r2SCAN meta-GGA run on IrCaO₄ in P2₁, no. 4 finished: magnetization M = 0.00 Bohr magnetons per atom
r2SCAN meta-GGA run on InAuRh₂ in Fm3̄m, no. 225 finished: magnetization M = 0.17 Bohr magnetons per atom
MGGAC run on CdNiPt₄ in P4/mmm, no. 123 (remark: doubtful) finished: magnetization M = 0.30 Bohr magnetons per atom
r2SCAN+U run on Rb2ZnNp3O12 in C2/m finished: magnetization M = 0.06 Bohr magnetons per atom
r2SCAN+rVV10 run on ZnSe in Fm3̄m, no. 225 finished: magnetization M = 0.00 Bohr magnetons per atom
r2SCAN+rVV10 run on ordered CaSn₀.₅Ge₀.₅Te₂ in R3m, no. 160 finished: magnetization M = 0.00 Bohr magnetons per atom
r2SCAN meta-GGA run on Cd₄AgPt₂ in R3̄m, no. 166 finished: magnetization M = 0.00 Bohr magnetons per atom
r2SCAN meta-GGA run on MnP-type FeP in Pnma finished: magnetization M = 0.00 Bohr magnetons per atom
r2SCAN+rVV10 run on Mo₁₁NbIn₃BaS₁₂ in Pm, no. 6 finished: magnetization M = 0.00 Bohr magnetons per atom
r2SCAN meta-GGA run on Fe₃MoB₄ in Pm, no. 6 finished: magnetization M = 0.88 Bohr magnetons per atom
r2SCAN+U run on PaMnYO₆ in P312, no. 149 finished: magnetization M = 0.00 Bohr magnetons per atom
r2SCAN meta-GGA run on PdV₆Sb in Pm3̄, no. 200 finished: magnetization M = 0.00 Bohr magnetons per atom
DFT-LDA run on C6H15Cl3CuN2O in Pna21, at 1.5 GPa (remark: doubtful: the run may have ended in a false, metastable or unconverged electronic or spin state) finished: magnetization M = 0.00 Bohr magnetons per atom
r2SCAN meta-GGA run on PdSm₂O₄ in Cmce, no. 64 (remark: 4f moments left out) finished: magnetization M = 0.00 Bohr magnetons per atom
r2SCAN+rVV10 run on Np₃LaNa₄Se₈ in R3̄m, no. 166 finished: magnetization M = 0.75 Bohr magnetons per atom
r2SCAN meta-GGA run on Na₂Cl₃F₆ in C2/c, no. 15 finished: magnetization M = 0.09 Bohr magnetons per atom
r2SCAN meta-GGA run on quaternary Heusler CoFeMnSi finished: magnetization M = 1.00 Bohr magnetons per atom [experiment: saturation moment per atom = 0.925 μB (quaternary Heusler, Y-type (LiMgPdSn))]
r2SCAN+U run on MnCaLi₂Cl₆ in R3, no. 146 finished: magnetization M = 0.50 Bohr magnetons per atom
r2SCAN meta-GGA run on Sc12Co6Cu in Im-3 finished: magnetization M = 0.06 Bohr magnetons per atom
r2SCAN meta-GGA run on Gd3MgO in Pm-3m finished: magnetization M = 0.00 Bohr magnetons per atom
r2SCAN+U run on V₄FeCuO₁₂ in C2, no. 5 (remark: the magnetic order is undecided) finished: magnetization M = 0.00 Bohr magnetons per atom
DFT (PBEsol) run on Fe₂ErSi₂(100) in I4/mmm, no. 139, 5.8 Å film finished: magnetization M = 1.09 Bohr magnetons per atom
r2SCAN+rVV10 run on AuCeBr₆ in C2/m, no. 12 finished: magnetization M = 0.00 Bohr magnetons per atom
r2SCAN meta-GGA run on YSc2Sn in Cmcm finished: magnetization M = 0.00 Bohr magnetons per atom